Calculated properties

According to optPBE-vdW, Ti6NbAl5 (Cmmm) has a formation enthalpy of -0.33 eV atom⁻¹.
At the r2SCAN+rVV10 level, trigonal neodymium oxysulphide (Nd2O2S) (P-3m1) shows a formation enthalpy of -3.42 eV atom⁻¹. In experiments on it, the formation enthalpy is -1734 kJ/mol (powder, average of compiled experimental values).
According to r2SCAN+rVV10, rhombohedral ScInTeSe (R3m) has a formation enthalpy of -1.16 eV atom⁻¹.
According to vdW-DF2, Co3Al2Si3O12 garnet has a formation enthalpy of -2.43 eV atom⁻¹.
According to r2SCAN meta-GGA, monoclinic rhodium diarsenide (RhAs2) (P21/c) has a formation enthalpy of -0.57 eV atom⁻¹.
At the DFT (PBEsol) level, TaNi4Cu (F-43m) shows a formation enthalpy of -0.23 eV atom⁻¹.
According to DFT-LDA, rhombohedral In4BP2Sb3 (R3m) has a formation enthalpy of 0.07 eV atom⁻¹.
According to r2SCAN meta-GGA, orthorhombic Sc6SbTe2 (Pnma) has a formation enthalpy of -0.92 eV atom⁻¹.
According to r2SCAN meta-GGA, calcite-type cobalt(II) carbonate has a formation enthalpy of -1.39 eV atom⁻¹. Experimentally, it has a formation enthalpy of -172.39 kcal/mol (298 K).
According to r2SCAN meta-GGA, TiP2 (P4/nmm) has a formation enthalpy of -0.84 eV atom⁻¹.
According to r2SCAN meta-GGA, hexagonal Tm5In3 (P63/mcm) has a formation enthalpy of -0.50 eV atom⁻¹.
At the PET-OMat-S+D3(BJ) (machine-learned potential) level, Heusler Fe2TiSi shows a formation enthalpy of -0.80 eV atom⁻¹.
At the r2SCAN+rVV10 level, CdZn3Se4 (P-4m2) shows a formation enthalpy of -0.79 eV atom⁻¹.
At the r2SCAN meta-GGA level, monoclinic Li3Cr2NpS6 (C2/m) shows a formation enthalpy of -1.46 eV atom⁻¹.
According to r2SCAN meta-GGA, hexagonal Co2Sn3 (P63/mmc) has a formation enthalpy of 0.09 eV atom⁻¹.
At the DFT (PBEsol) level, orthorhombic Mo3AlGa2Sb3 (Fmm2) shows a formation enthalpy of -0.12 eV atom⁻¹.